| crystal | space group | case | functional | remark | result | measured |
|---|---|---|---|---|---|---|
| La2Al3Si | Pmm2 | - | HSE06 | - | theoretical band gap 0.00 eV | - |
| Mn-Pd-Zn compound MnPd3Zn12 | P4/mmm | - | r2SCAN | - | magnetization 0.18 T; spin polarization at E_F -11 % | - |
| Hf2ZrSn | P4/mmm | - | r2SCAN | - | dip position in the reflection spectrum 570 nm; reflectance at the dip 45 % | - |
| calcium tin telluride (CaSn3Te4) | Cmmm | - | r2SCAN+rVV10 shifted to the HSE06 gap | - | refractive index along the a axis at 589 nm 4.80; n_b(589 nm) 4.17; RI at 589 nm (along c) 4.86 | - |
| lithium thallium molybdenum chloride (LiTlMoCl6) | C2 | - | r2SCAN+U+rVV10 | - | electron effective mass at 8° from [101] 0.86 m₀; electron effective mass at 10° from [10−1] 5.3 m₀; effective mass of electrons along the crystallographic b axis 15 m₀ | - |
| monoclinic HfO2 | P21/c | on the r2SCAN structure | HISS | - | theoretical smallest direct gap 6.59 eV | smallest direct gap = 5.61 eV (monoclinic, powder, 300 K, diffuse reflectance) |
| Pd-Pt-Cu compound PdPtCu6 | Fm-3m | - | r2SCAN | - | theoretical band gap 0.00 eV | - |
| Hg(NH2)Cl | Pmma | - | r2SCAN+rVV10 | - | B_0 38 GPa | - |
| calcium palladium boride (CaPd5B2) | Immm | - | r2SCAN | elastically unstable | 44 component of the elastic stiffness tensor in Voigt notation -33.8 GPa; 55 component of the elastic stiffness tensor in Voigt notation 106 GPa; 66 component of the elastic stiffness tensor in Voigt notation 54.6 GPa | - |
| barium platinum telluride (BaPtTe) | P63/mmc | temp. 300 K | r2SCAN+rVV10 | - | cubic force at classical thermal amplitudes (% of harmonic) 25; percentage share of four-phonon interactions in the scattering of heat-conducting phonons 10; coherences' conductivity κ_C as a percentage of total lattice thermal conductivity 3 | - |
| bismuth indium gallium sulfide (Bi4In9Ga3S24) | Pm | - | r2SCAN shifted to the HSE06 gap+SOC | - | long-wavelength refractive index 2.74; high-frequency dielectric constant 7.50; optical constant n at 589 nm 3.04; long-wavelength Δn 0.094; birefringence (λ = 589 nm) 0.146; E_onset (direct absorption, α = 1/μm) 2.47 eV | - |
| lithium protactinium neptunium telluride (Li3PaNp2Te6) | C2/m | - | r2SCAN+rVV10 | - | DOS(E_F) (with SOC) 0.41 per eV per atom | - |
| CoTeI | - | neutral point defect V_I in a sheet, 36 atoms per supercell | PBEsol | - | net spin magnetisation per cell 1 μB; largest on-site spin moment 0.227 μB | - |
| cubic BaZrO3 | - | holes | HSE06+SOC | - | (S²σ/τ)_max at T = 300 K 35 ×10¹⁰ W/(m K² s); (S²σ/τ)_max at T = 600 K 67 ×10¹⁰ W/(m K² s); (S²σ/τ)_max at T = 900 K 92 ×10¹⁰ W/(m K² s) | - |
| Na2CuAs | Cmcm | -2% uniaxial strain along [001] | r2SCAN | - | lowest zone-centre optic mode frequency (negative when imaginary) 95.11 cm^-1 | - |
| cobalt nickel boride (CoNi2B) | Cmcm | - | r2SCAN | - | DOS at the Fermi level 0.68 per eV per atom | - |
| indium molybdenum oxide (In6MoO12) | R-3 | holes | HSE06+SOC | The holes are so heavy that they may hop rather than move in bands, which the calculation assumes | Seebeck coefficient (1e+18 cm⁻³ doping, 300 K) 782 μV K⁻¹; Seebeck coefficient (1e+19 cm⁻³ doping, 300 K) 584 μV K⁻¹; Seebeck coefficient (1e+20 cm⁻³ doping, 300 K) 386 μV K⁻¹; Seebeck coefficient (1e+21 cm⁻³ doping, 300 K) 194 μV K⁻¹ | - |
| La2WO6 | C2/c | - | r2SCAN | - | E_f -3.28 eV per atom | La2WO6 (phase not stated): formation enthalpy = -2807 kJ/mol |
| Sr2LaSbO6 | R-3 | - | r2SCAN | - | mean net atomic charge of Sr from Bader analysis 1.62 e; mean net atomic charge of La from Bader analysis 2.11 e; mean net atomic charge of Sb from Bader analysis 3.03 e; mean net atomic charge of O from Bader analysis -1.40 e | - |
| Y5Au2Sn | I4/mcm | - | r2SCAN | - | V_zz(Sn) -5.47 ×10²¹ V/m²; asymmetry parameter of the electric field gradient at Sn 0.00 | - |
| calcium manganese nickel phosphide (CaMnNiP2) | I-4m2 | - | r2SCAN | - | CIELAB lightness L* 70; CIELAB a* 0.00; CIELAB yellow-blue coordinate b* 1; chroma (C*_ab) 1 | - |
| rubidium palladium hydride (Rb3PdH5) | P4/mbm | point defect H_i | r2SCAN with HSE06 band edges | - | unpaired-electron count n_unp at a net charge of +1 0.00; unpaired-electron count n_unp at a net charge of 0 1; unpaired-electron count n_unp at a net charge of -1 0.00 | - |
| Ba-Mg-In compound Ba3Mg4In2 | C2/m | - | r2SCAN | - | small-sphere absorption in water over the 400–700 nm range 24 μm²/μm³; small-sphere absorption in water over the 700–1350 nm range 6.6 μm²/μm³ | - |
| CoCN2 | P63/mmc | point defect Cl_i | r2SCAN | with the framework broken | binding energy E_b of one inserted Cl atom -3.18 eV | - |